crystal; symmetry; case; functional; remark; result; experiment
Y2Fe2In; Cmmm, orthorhombic; biaxial ε_∥ = +1.6%, (010) plane; optPBE-vdW; -; calculated band-gap energy 0.0 eV; -
K2NiF4-type Sr2HfO4; -; H_i center; DFT-HSE06; The perfect crystal gains by a distortion that a defect or a carrier set off in another calculation, so it is probably unstable at 0 K, and these numbers are for the undistorted form; "(+/-) transition level above the valence band 3.27 eV; (+/-) transition level below the conduction band 1.99 eV"; -
K3GdF6; P21/c; -; PBE+D3; -; ΔH_f -3.3 eV per atom; -
AlSi3C3N; R3m, rhombohedral; -; GW (G0W0 from r²SCAN); -; calculated band-gap energy 2.6 eV; -
Li2SnSe3; Cc, monoclinic; Se_i center; DFT-HSE06; -; "(2+/+) double donor level above the valence band 0.65 eV; (2+/+) double donor level below the conduction band 1.56 eV; (+/0) donor level above the valence band 0.82 eV; (+/0) donor level below the conduction band 1.39 eV"; -
PdZn; Pmmn; -; MACE-MPA-0 (machine-learned potential); -; atomic volume 15 A^3/atom; PdZn (P4/mmm): volume 14.06 Å³/atom (diffraction)
Ir5Ni; P4/mmm, tetragonal; biaxial ε_∥ = -1%, (110) plane; DFT-PBEsol; without LO-TO splitting; highest optical phonon frequency at Γ 265 cm^-1; -
KVF6; R-3, rhombohedral; -; DFT-r2SCAN; -; calculated lowest direct bandgap 3.58 eV; -
Li2AgPdF6; P1; -; DFT-r2SCAN; -; ΔH_f -2.1 eV per atom; -
SrRuCoO6; P-31m, trigonal; -; EV93; -; magnetization M 0.2 μB per atom; -
Mg3CrRh4; P4/mmm, tetragonal; -; DFT-r2SCAN; -; "slope of ln(magnetic moment) vs. ln(volume) 0.85; bulk modulus B 140 GPa"; -
V2RuPt8; C2/m, monoclinic; -; DFT-r2SCAN; -; calculated energy gap including spin-orbit interaction 0.00 eV; -
CuAu(101) on PbO(001) (litharge structure); -; -; r²SCAN+rVV10; this method failed a lab check: a work of adhesion's change between two substrates; "W_sep 0.67 J/m²; adhesion work (no more than twice the surface energy of the metal) 0.67 J/m²; angle of contact 121 degrees"; -
La4Al3O10; I4/mmm, tetragonal; -; DFT-r2SCAN; -; "calculated density 6.68 g/cc; energy relative to competing phases 45 meV per atom; E_coh 6.75 eV per atom; Fermi-level density of states 0.14 per eV per atom"; -
CaAcAgTe3; P21/m; N on Te's site, site 2e at 0.57 0.25 0.34, in the growth that favours it most; r²SCAN+rVV10 with HSE06 band edges; -; energy of defect formation with the Fermi level at the gap centre 3.33 eV; -
Mg3Te2Se (101); Cc, monoclinic; -; r²SCAN+rVV10; -; E_surf 0.5 J/m²; -
Ba4SnBi4; P4_2/nmc, tetragonal; -; r²SCAN+rVV10; -; "per-atom electron population of the occupied Ba(5p) states 6.0; centre of gravity of the occupied Ba 5p states with respect to the Fermi energy -13.82 eV; per-atom electron population of the occupied Sn(5s) states 1.4; centre of gravity of the occupied Sn 5s states with respect to the Fermi energy -7.81 eV; per-atom electron population of the occupied Sn(5p) states 2.6; per-atom electron population of the occupied Bi(6s) states 1.8"; -
Ca3Ni2Zn2As4; P-3m1, trigonal; -; DFT-r2SCAN; -; Ni magnetic moment 0.21 μB; -
SrAgAsO4; Cmcm; Cr on As's site; r²SCAN with HSE06 band edges; -; "ZPL energy for hole capture by the 0 charge state 1.85 eV; Franck-Condon shift d_FC for capture of a hole by a center of charge 0 0.80 eV; average vibrational quantum for hole capture by a center of charge 0 73 meV; S (Huang–Rhys, lower bound) for h⁺ capture at q = 0 11.0; classical activation barrier to radiationless hole capture at a centre of charge 0 0.34 eV; PL band maximum ħω_max for radiative capture of a VBM hole in charge state 0 1.05 eV"; -
CsYS4; P4/nbm; -; r²SCAN+rVV10; -; atomic volume 25 A^3/atom; -
Ba2Ca2BiSbO; I4mm, tetragonal; -; HSE06 + spin-orbit coupling; -; "ratio of electrical conductivity to relaxation time at 300 K without doping 0.00063 ×10¹⁸ per Ω m s; ratio of electrical conductivity to relaxation time at 600 K without doping 0.073 ×10¹⁸ per Ω m s; ratio of electrical conductivity to relaxation time at 900 K without doping 0.44 ×10¹⁸ per Ω m s"; -
IrTe6Br3; R-3c, rhombohedral; -; r²SCAN+rVV10; without LO-TO splitting; highest optical phonon frequency at Γ 179 cm^-1; -
AmZr7O16; P1; -; DFT-r2SCAN; -; magnetization M 0.2 μB per atom; -
Sr3W2O9; R-3c, rhombohedral; -; r²SCAN shifted to the HSE06 gap; -; "long-wavelength index of refraction 2.03; electronic dielectric constant 4.12; real refractive index (589 nm) 2.07; Δn(λ → ∞) 0.111; refractive-index anisotropy at 589 nm 0.121; constringence 33"; -
TiNb8; I4/mmm, tetragonal; -; DFT-r2SCAN; -; bulk modulus B 167 GPa; -
LaCuGa4; Cmcm, orthorhombic; -; DFT-r2SCAN; -; "magnitude of the Cu quadrupole coupling constant 2.65 MHz; highest Cu NQR frequency 1.36 MHz"; -
ZnCrF6; R-3, rhombohedral; -; r²SCAN+U; -; "VB effective density of states at 300 K 9.1e+20 cm^-3; E(VB) − E(VB−1) in the spin channel of the valence-band maximum 0.00 eV; separation of the valence-band edges of the two spin channels 1.01 eV"; -
CsC3ON3; P2_1/c, monoclinic; -; DFT-r2SCAN; -; "electric field gradient (EFG) V_zz at cesium nuclei 3.73 ×10²¹ V/m²; EFG asymmetry parameter η at the Cs site 0.42; magnitude of the Cs quadrupole coupling constant 0.309 MHz; highest Cs NQR frequency 0.065 MHz; electric field gradient (EFG) V_zz at oxygen nuclei -22.8 ×10²¹ V/m²; EFG asymmetry parameter η at the O site 0.51"; -
C6H2O2Cl4·3H2O; P-1; -; r²SCAN+rVV10; -; "average atomic basin volume of carbon from Bader analysis 8.0 Å3; average atomic basin volume of hydrogen from Bader analysis 1.8 Å3; average atomic basin volume of oxygen from Bader analysis 16.9 Å3; average atomic basin volume of chlorine from Bader analysis 27.1 Å3"; -
CsHgBr2; I-42m, tetragonal; -; r²SCAN+rVV10; -; "magnitude of the Br quadrupole coupling constant 204 MHz; highest Br NQR frequency 102 MHz"; -
ZrMnFeP2; F222; -; DFT-PBEsol; -; mean density of states in a window of roughly ±0.4 eV centred on E_F 0.670 states/eV per atom; -
KLiPuBr5; C2/c; -; r²SCAN+U; -; "per-atom electron population of the occupied K(3p) states 6.0; centre of gravity of the occupied K 3p states with respect to the top of the valence band -12.77 eV; per-atom electron population of the occupied Pu(6d) states 1.8; per-atom electron population of the occupied Pu(5f) states 5.2; centre of gravity of the occupied Pu 5f states with respect to the top of the valence band -0.58 eV; per-atom electron population of the occupied Br(4p) states 5.5"; -